First-principles data

## BaHfS3 in Pnma
r²SCAN+rVV10 results
density: 5.62 g/cm3
energy relative to competing phases: -28 meV atom⁻¹
E_coh per atom: 5.79 eV atom⁻¹

## HSSm in P-6m2
r²SCAN results
density: 6.22 g/cm3
energy relative to competing phases: -89 meV atom⁻¹

## ordered Sc0.5Ga0.5N in R3m, same cell size and shape as ScInN2
GGA-PBEsol results
average distance from each atom to its closest neighbor: 2.080 Å
mean Ga-site bond distance (CN = 4): 2.102 Å

## zinc difluoride in C2/m
r²SCAN results
formation energy from the elements: -2.6 eV atom⁻¹
measured: ZnF2 (P42/mnm): formation enthalpy -764.9 kJ/mol (298 K)

## BaLa4Cu5O13 in P4/m
r²SCAN results
formation energy from the elements: -2.3 eV atom⁻¹

## sodium tetrafluoroaluminate in C2
GGA-PBEsol results
atomic volume: 14 Å³/atom
measured: NaAlF4 (Cmcm): volume 11.84 Å³/atom (diffraction)

## CsBF4 in F-43m
LDA, of the electrons alone, at long wavelengths results
optical refractive index: 1.415
birefringence δ: 0.000
measured: CsBF4 (Pnma): refractive index 1.36 (at 589 nm)

## Fe4MgMoO8 in P-1
r²SCAN+U results
density: 5.08 g/cm3